DFT results

| Formula | Symmetry | measured | Functional | Formation energy per atom [eV per atom] |
|---|---|---|---|---|
| strontium stannate | Imma | - | HSE06 | -2.27 |
| Ni6RhO8 | Fm-3m | - | r²SCAN+U | -1.13 |
| AlNSCl3 | C2/m | - | HSE06+D3 | -0.93 |
| antiperovskite Sc3AlC | - | - | PET-OMAD-S (machine-learned potential) | -0.63 |
| K3Nb2V3O14 | P31m | - | r2SCAN | -2.57 |
| Rb2ScInO4 | P-3m1 | - | r2SCAN | -2.33 |
| B4 magnesium selenide | - | MgSe (NaCl type (B1), Fm-3m): formation enthalpy = -272 kJ/mol (298 K) | PET-OMat-S (machine-learned potential) | -1.26 |
| Hg2Sn3S8 | C2/m | - | r²SCAN+rVV10 | -0.41 |
| Ba3Dy2O5Cl2 | I4/mmm | - | r2SCAN | -3.34 |
| Mn2Co6H | Fm-3m | - | r2SCAN | 0.05 |
| RhGa3 | Pm-3m | RhGa3 (P42/mnm): formation enthalpy = -179.6 kJ/mol (powder, high-temperature direct synthesis calorimetry) | r2SCAN | -0.14 |
| La2TiO2N2 | I4/mmm | - | r²SCANh | -2.65 |